crystal & space group & system & functional & remark & calculated band gap [eV] & expt. \\
\hline
rhombohedral rubidium uranium fluoride (RbUF6) & R-3 & - & r2SCAN & - & 2.12 & - \\
tetragonal intermetallic HgSn2Bi2 & I4/mmm & - & HSE06 & - & 0.00 & - \\
tetragonal lanthanum cobalt antimonide (LaCoSb2) & I4/mmm & - & r2SCAN & - & 0.00 & - \\
LaxY1−xNbO4 (x = 0.5) & C2/c & random alloy & HSE06 & - & 5.28 & - \\
tetragonal zirconium iron silicide (ZrFe2Si2) & I4/mmm & - & r2SCAN & - & 0.00 & - \\
hexagonal intermetallic YCdZn & P-62m & - & r2SCAN & - & 0.00 & - \\
In3VSe4 & I-43m & - & HSE06 & - & 2.02 & - \\
hexagonal aluminum nitride (AlN) & P63/mmc & - & r2SCAN & - & 2.30 & AlN (phase not stated): band gap 6.2 eV (298 K, second group's measurement, ±0.1 eV, optical absorption) \\
2H-YCuO2 & - & - & HSE06 & - & 3.97 & YCuO2 (phase not stated): optical gap 3.5 eV \\
hexagonal intermetallic Pd3Ag3Sn2 & P-6m2 & - & r2SCAN & - & 0.00 & - \\
rhombohedral Ca2BN2I & R-3m & - & HSE06 & - & 3.84 & - \\
triclinic C18H20Ag2N4O6S2 & P-1 & - & HSE06 & - & 3.65 & - \\
monoclinic hafnium nickel phosphide (Hf2NiP) & P21/m & - & r2SCAN & - & 0.00 & - \\
orthorhombic magnesium cadmium sulfide (Mg2CdS3) & Cmc21 & - & HSE06 & - & 3.75 & - \\
ZrIn3 & I4/mmm & - & HSE06 & - & 0.00 & - \\
orthorhombic mercury sulfide (HgS) & Pmn21 & - & HSE06 & - & 1.29 & HgS (P3221): band gap 2.0 eV \\
trigonal cesium indium bismuth hydride (CsInBiH) & P3m1 & - & sX-LDA & doubtful: the gap is so narrow that the bands may be crossed or inverted & 0.12 & - \\
monoclinic ordered Mg0.8Zn0.2O & C2/m & - & AM05 & - & 3.58 & - \\
rhombohedral ordered HgSe0.8Te0.2 & R3m & biaxially strained by +3% in the (0001) plane & PBEsol & - & 0.00 & - \\
cubic yttrium boride (YB6) & Pm-3m & - & PBEsol+SOC & - & 0.00 & - \\
tetragonal intermetallic CoNi2Al2 (001) surface & I4/mmm & 21.5 Å slab & r2SCAN+rVV10 & - & 0.00 & - \\
monoclinic intermetallic Fe3Au8 & C2/m & spin-unpolarized & mBEEF & - & 0.00 & - \\
hexagonal gold selenide (Au5Se) & P-62m & - & PBEsol & - & 0.00 & - \\
monoclinic rubidium copper vanadium telluride (RbCuVTe3) & P21/m & - & r2SCAN+rVV10 & - & 0.22 & - \\